At the hybrid DFT (HSE06) level, monoclinic LiVF4 in P2/c, #13 shows a maximum absolute local magnetic moment on V (atomic-sphere integration) of 1.50 μ_B.
At the r2SCAN+rVV10 level, monoclinic As2SeS2 in P21/c, #14 shows a bulk modulus B of 20 GPa.
At the DFT (r2SCAN) level, monoclinic Mg2IrSi2 in C2/m, #12 shows a plasma frequency of 4.02 eV, a vF,rms of 6.38 ×10⁵ m/s, a ρ0 × λ of 20.4 ×10⁻¹⁶ Ω m², a minimum plasma frequency of 3.11 eV, a maximum plasma energy ħω_p of 4.99 eV and a product of resistivity and electron mean free path along the most favourable axis of 14.1 ×10⁻¹⁶ Ω m².
According to DFT (r2SCAN), monoclinic Fe2Ni5Pt4 in C2/m, #12 has a mean Bader charge on iron atoms of 0.73 e, a mean Bader charge on nickel atoms of 0.15 e and a mean Bader charge on platinum atoms of -0.56 e.
According to r2SCAN with HSE06 band edges, a Cl substitutional on O in monoclinic Ge(TeO3)2 in P21/c, #14 (Wyckoff 4e, x = 0.19, y = 0.09, z = 0.24) has a donor level (+1/0) above Ev of 3.12 eV, a donor level (+1/0) below Ec of 2.25 eV, an acceptor level (0/-1) above Ev of 4.11 eV and an acceptor level (0/-1) below Ec of 1.27 eV.
According to r2SCAN+rVV10, rhombohedral ordered ZnTe0.25Se0.75 in R3m, #160 (for T = 300 K) has a cubic-to-harmonic force ratio in percent at classical thermal displacements of 22, a percent of heat-carrying phonon scattering due to four-phonon processes of 18 and a wave-like tunneling share of κL in percent of 2.
At the r2SCAN+rVV10 level, P21/c Ba2TiO4(10-1)/P21/m ZrSe3(001) shows a W_sep of 0.34 J/m2, a minimum interfacial distance of 3.16 Å and an interface dipole potential of -0.27 eV.
According to DFT (r2SCAN), rhombohedral ZnAl4As4Se in R3m, #160 has a shear modulus of 41.7 GPa, a Young's modulus E of 105 GPa, a Poisson's ratio (μ) of 0.26, a density of 4.01 g/cc, an incompressibility K of 73.2 GPa and a universal anisotropy factor AU of 0.56.
According to DD-RSH-CAM, a neutral vacancy on the In sublattice in tetragonal ordered In0.5Al0.5Sb in P-4m2, #115 (32 atoms/cell) (remark: doubtful: the cells may be in different spin or electronic states, so their differences needn't come from the stated change) has a calculated widest DOS gap near the Fermi level EF of 0.324 eV.
At the hybrid DFT (HSE06) level, Cs2AlF5 in P4/mmm shows a volume per atom of 21.2 Å³/atom. In the lab, Cs2AlF5 (Pmn21) shows a volume of 19.29 Å³/atom (295 K, diffraction).
At the r2SCAN+rVV10 level, cubic KGaSn7 in P-43m, #215 shows a volume per atom of 32.6 Å³/atom.
At the DFT (r2SCAN) level, the (10-10) surface of BaNbO3 in P63/mmc (ending in half a plane of Ba2O2 over 2 O, from the bulk band edges) (remark: The ionisation energy lies outside the usual range, so it may be wrong) shows a surface ionization potential of 1.50 eV.
According to Boltzmann equation in r2SCAN+rVV10, tetragonal Zn2SnSiP4 in I-4, #82 (temperature: 300) has a direction-averaged lattice thermal conductivity κL at 300 K from dispersion-corrected r2SCAN of 29.4 W m⁻¹ K⁻¹, a worst-direction phonon thermal conductivity kph at 300 K (Boltzmann transport, r2SCAN) of 27.30 W m⁻¹ K⁻¹, a ratio of largest to smallest principal lattice thermal conductivity at 300 K from the phonon Boltzmann equation at the r²SCAN level of 1.11, a mean fractional phonon linewidth at T = 300 K from r²SCAN Boltzmann transport calculations of 0.80 % and an off-diagonal share of the lattice thermal conductivity at 300 K from r2SCAN Boltzmann transport of 0.26 %.
At the DFT (LDA) level, a Pd substitutional on Ni (next to 2 Au and 10 Ni) in tetragonal Ni8Au in I4/mmm, #139 (12.5% Pd doping) shows a D(E) averaged from about 0.4 eV below to about 0.4 eV above EF of 1.605 states/eV per atom, an electron spin polarization in an energy window around EF of -57.23 %, a cell spin magnetic moment of 4.415 μ_B and a maximum spin magnetic moment on a single atom of 0.618 μ_B.
According to DFT (r2SCAN), dhcp Gd in P63/mmc has an average imaginary part of the interband relative permittivity (800–2500 nm) of 28.
According to r2SCAN+rVV10, triclinic C8H8N6O3 in P-1, #2 has a volume per atom of 9.2 Å³/atom.
At the DFT (r2SCAN) level, rhombohedral Y2Zn16Al in R3m, #160 shows a real dielectric function ε1(633 nm) of 3.0 and an imaginary part of the dielectric constant at a wavelength of 633 nm of 35.
According to DFT (r2SCAN), monoclinic Tb2Te4O11 in C2/c, #15 (for T = 600 K) has a median free path ℓ of the phonons that carry heat of 13 nm, a median vg of heat-carrying phonons of 2.3 km s⁻¹ and a median τph (heat carriers) of 5.5 ps.
At the hybrid DFT (HSE06) level, rhombohedral Pt2S3 in R-3m, #166 shows a calculated band gap in the presence of spin-orbit coupling of 0.00 eV.
According to DD-RSH-CAM, the Bi self-interstitial in orthorhombic BiScO4 in Cmmm, #65 (remark: further charges may be stable) has a transition level (+5/+3) above Ev of 1.47 eV, a transition level (+5/+3) below Ec of 1.19 eV, a transition level (+3/0) above Ev of 2.52 eV and a transition level (+3/0) below Ec of 0.14 eV.
At the hybrid DFT (HSE06) level, La vacancy in La2SnS5 in Pbam shows a transition level (+1/-1) above Ev of 0.32 eV and a transition level (+1/-1) below Ec of 0.27 eV.
According to DFT (r2SCAN), ScAlGe2 in I4/mmm has a plasma frequency of 4.38 eV, a vF,rms of 6.53 ×10⁵ m/s, a ρ0 × λ of 19.2 ×10⁻¹⁶ Ω m², a minimum plasma frequency of 3.83 eV, a maximum plasma energy ħω_p of 4.63 eV and a product of resistivity and electron mean free path along the most favourable axis of 18.5 ×10⁻¹⁶ Ω m².
At the LAK level, tetragonal SrPtSi3 in I4mm, #107 shows an E_form of -0.58 eV atom⁻¹.
According to PET-OMAD-S (machine-learned potential), rhombohedral Ti2Pt2GePb in R3m, #160 has a lowest optical phonon frequency at Γ (imaginary shown as negative) of 68.26 cm^-1.
According to hybrid DFT (HSE06), Ru in an interstitial position in glassy HfSiO4 (mean of the individual site values) (remark: this method failed its lab check; a learned potential made the glass) has an effective Hubbard U in charge state +2 of 1.38 eV and an effective Hubbard U in charge state +1 of 0.69 eV.
At the DFT (r2SCAN) level, Yb2Au in Pnma shows a mean Bader charge on ytterbium atoms of 1.15 e and a mean Bader charge on gold atoms of -2.30 e.
At the r2SCAN with hybrid band edges level, amorphous Zr0.9Ta0.1O2.05 on GaN (remark: a learned potential made the glass) shows a hole tunneling barrier of 1.02 eV.
At the r2SCAN+rVV10 level, orthorhombic LiSrPaSe4 in Imma, #74 shows a Vzz at the Li nucleus of -0.061 ×10²¹ V/m², an EFG asymmetry parameter η at the Li site of 0.86, an abs(CQ) for Li of 0.059 MHz, a highest Li NQR frequency of 0.033 MHz, a Vzz at the Sr nucleus of -4.30 ×10²¹ V/m² and an EFG asymmetry parameter η at the Sr site of 0.55.
According to DFT (r2SCAN), orthorhombic LaInGe in Cmcm, #63 has a free-carrier plasma energy without interband screening of 2.84 eV, a lowest principal unscreened plasma frequency of 2.51 eV, a lowest-energy plasmon of 12.99 eV, a solar-weighted absorptance of an optically thick sample of 49 %, a VLT (10 nm film) of 22 % and a width of the hyperbolic region of 0.00 eV.
According to PET-MAD-S 1.6 (machine-learned potential), trigonal In2AlPAs2 in P3m1, #156 has an E_form of -0.44 eV atom⁻¹.
According to DFT (r2SCAN), orthorhombic La(CN2)F in Cmcm, #63 has a single-crystal elastic constant C11 of 162 GPa, a single-crystal elastic constant C12 of 93.3 GPa, a single-crystal elastic constant C13 of 86.5 GPa, a single-crystal elastic constant C22 of 149 GPa, a single-crystal elastic constant C23 of 69.9 GPa and a single-crystal elastic constant C33 of 141 GPa.
According to DFT (r2SCAN), cristobalite-type BAsO4 has a percentage lattice strain Δa/a at 1% volume dilatation of 0.46 and a percent expansion of the c axis for 1% volume expansion of 0.08.